Computed values

ZrTiMn2Co2 (C2221) was studied in DFT-r2SCAN (remark: doubtful), where its computed bandgap equals 0.00 eV.
Cs2CdSnCl6 (Fm-3m) was studied in DFT-HSE06, where its computed bandgap equals 2.59 eV.
half-Heusler LiPZn (on the r2SCAN structure) was studied in LC-ωPBE, where its computed bandgap equals 5.98 eV. Experiment gives it a band gap of 2.04 eV (direct).
HRbS (R3m, no. 160) was studied in DFT-HSE06, where its computed bandgap equals 4.30 eV.
BP (P6_3/mmc, no. 194) (+0.75% biaxial strain in the (0001) plane) was studied in B1WC, where its computed bandgap equals 1.35 eV. When unstrained BP (adamantine, F-43m) is measured, the band gap is 2.0 eV (300 K).
Within HISS, La4Cu3Ge (Pmm2) (+2.4% biaxial strain in the (001) plane) is found to have a computed bandgap of 0.00 eV.
Within MGGAC, GaAl4BP6 (P3m1) is found to have a computed bandgap of 1.65 eV.
Ag2Ti (Cmcm, no. 63) was studied in DFT (LDA) (remark: not the ground state), where its computed bandgap equals 0.00 eV.
Within DFT-HSE06, H2K2Se (C2/c, no. 15) is found to have a computed bandgap of 4.49 eV.
Within DFT-r2SCAN, Ni2YZn3 (P6/mmm, no. 191) is found to have a computed bandgap of 0.00 eV.
LaTaO4 (I41/a) (+1.2% biaxial strain in the (001) plane) was studied in SCAN+rVV10, where its computed bandgap equals 5.13 eV.
Within SCAN, B2FeMn (Amm2, no. 38) is found to have a computed bandgap of 0.00 eV.
Within DFT-HSE06, AgBr5Pd (C2/c, no. 15) is found to have a computed bandgap of 0.20 eV.
Cr3NNb3 (Fd-3m, no. 227) was studied in DFT-r2SCAN, where its computed bandgap equals 0.00 eV.
InGaN2 (R-3m) was studied in evGW0@r2SCAN, where its computed bandgap equals 1.34 eV. As measured, In0.5Ga0.5N (alloy, wurtzite, P63mc) has a band gap of 1.75 eV (film, 295 K, optical absorption).
Within DFT-r2SCAN, Cs2O7Pb2Ti2 (P-3m1, no. 164) is found to have a computed bandgap of 3.85 eV.
A (10-10) film of Y6GaAs2 (about 14 Å thick (on the ordered crystal's own axes), with Sc for the outermost Y) was studied in HSE12s, where its computed bandgap equals 0.00 eV.
Within DD-r2SCANH, C16F8I2 (P2_1/c, no. 14) (at 6 GPa) is found to have a computed bandgap of 3.38 eV.
Within DFT-HSE06, Br8Hg3Rb2 (C2/m, no. 12) is found to have a computed bandgap of 3.48 eV.
Within HSE06+D3(BJ), I6VZr (P-31m, no. 162) (at 4 GPa) (remark: not the ground state) is found to have a computed bandgap of 1.10 eV.
Within DFT-r2SCAN, Br6In2RbY (R3, no. 146) is found to have a computed bandgap of 3.58 eV.
Within r2SCAN+rVV10, Cl6Cu2Pb (R3, no. 146) is found to have a computed bandgap of 0.00 eV.
Within DFT (LDA), La2Cu2PbSn (P-6m2) (+0.8% biaxial strain in the (0001) plane) is found to have a computed bandgap of 0.00 eV.
Within r2SCAN+rVV10, C8H7N5O2 (P-1, no. 2) is found to have a computed bandgap of 2.56 eV.